Computed values

formula; space group; measured; method; volume [Å³/atom]
CsBaNiO3; P21/m; -; r2SCAN+U; 20
Sc2Be2P3; R-3m; -; r²SCAN; 15
CsCrBrCl2; Cc; -; r2SCAN+rVV10; 28
Hg2SnSe4; I-42m; Hg2SnSe4 (I-4): volume 27.55 Å³/atom (diffraction); HSE; 30
Cs3Mg2F7; I4/mmm; -; r²SCAN; 17
CsBrF; I4/mmm; -; r²SCAN; 31
KBaInP2; Cmc21; -; GGA-PBE; 32
Rb2Pt2CrS4; Fmmm; -; r2SCAN+rVV10; 25